First-principles data

Within MEAM (force field), rock-salt NbC (Fm$\bar{3}$m, no. 225) (+0.8% isotropic strain within the (001) plane) is found to have an E$_{strain}$ of 2.676 meV/atom and an average in-plane stress (σ$_{xx}$ + σ$_{yy}$)/2 (tensile > 0) of 4.446 GPa. Within DFT-r2SCAN, Ti3H7 (P-3m1) is found to have a volume per atom of 6.5 Å^3/atom. CeNi2Bi2 (C2/m) was studied in DFT-PBE, where its formation energy from the elements equals -0.31 eV/atom. Within r2SCAN+U, CoO (Pm$\bar{3}$n, no. 223) is found to have a calculated minimum vertical gap between the valence and conduction bands of 1.73 eV. orthorhombic antiperovskite Ba$_{3}$SiO (temperature: 300) was studied in Boltzmann equation in PET-MAD, on a structure that the potential relaxed and DFT didn't, where its off-diagonal fraction κ$_{OD}$/κ$_{L}$ at 300 K (phonon Boltzmann transport, MLFF) equals 19 %, its 4-phonon scattering normalised by total scattering for heat-transporting modes at 300 K (phonon Boltzmann equation, MLFF) equals 12 % and its phonon mean free path at 50% cumulative lattice thermal conductivity at 300 K (BTE, machine-learning potential) equals 6.3 nm. Within DFT-r2SCAN, rock-salt RbH (Fm$\bar{3}$m, no. 225) is found to have a volume per atom of 27.0 Å^3/atom. In experiments on it, the volume is 27.35 Å³/atom (298 K, diffraction). GaFeTl$_{2}$Se$_{4}$ (P$\bar{4}$m2, no. 115) was studied in DFT-HSE06, where its calculated E$_{gap}$ equals 0.95 eV. LiGeBO$_{4}$ (I$\bar{4}$, no. 82) was studied in r2SCAN+rVV10, where its G equals 63 GPa and its E equals 157 GPa.